{"formula": "Mo", "sg": "Im-3m", "case": "+2% uniaxial strain along [111]", "xc": "spline MEAM (force field)", "strain energy [meV atom⁻¹]": 4.826, "uniaxial normal stress (compression negative) [GPa]": 4.854}
{"formula": "As4TeSeS3", "sg": "P-1, no. 2", "xc": "r2SCAN+D4", "calculated density [g/cc]": 3.99}
{"formula": "NbSeCl3", "sg": "P2/c, no. 13", "xc": "r2SCAN+D4", "volume [Å³/atom]": 25.4, "lab value": "volume = 25.03 Å³/atom (293 K, diffraction)"}
{"formula": "GdAuBi intermetallic", "sg": "F-43m, no. 216", "xc": "DFT (r2SCAN)", "calculated density [g/cc]": 11.18, "decomposition energy ΔEd (compound minus competing phases) [meV atom⁻¹]": 127, "cohesion energy [eV per atom]": 3.94, "electronic density of states at the Fermi level N(EF) [per eV per atom]": 0.65}
{"formula": "Hg2SeS", "sg": "P-4m2, no. 115", "xc": "DFT (PBEsol)", "polycrystalline transverse sound velocity [km/s]": 1.363, "elastic Debye temperature θD [K]": 152.2}
{"formula": "CaCrO4", "sg": "I41/amd", "xc": "DFT (r2SCAN)", "ε_inf": 3.41, "frequency of the lowest-lying optical mode [cm⁻¹]": 59, "top of the phonon spectrum at Γ with the LO–TO correction applied [cm⁻¹]": 1025, "width of the negative-permittivity region between 770 and 1250 cm⁻¹ [cm⁻¹]": 64}
{"formula": "Lu2TaReN6 (lutetium tantalum rhenium nitride)", "sg": "Pc, no. 7", "xc": "r2SCAN+rVV10", "calculated density [g/cc]": 11.44, "decomposition energy ΔEd (compound minus competing phases) [meV atom⁻¹]": 42, "cohesion energy [eV per atom]": 6.64}
{"formula": "NiAgCu2 intermetallic", "sg": "I4/mmm, no. 139", "xc": "PET-OMat-S (machine-learned potential)", "K0 [GPa]": 140}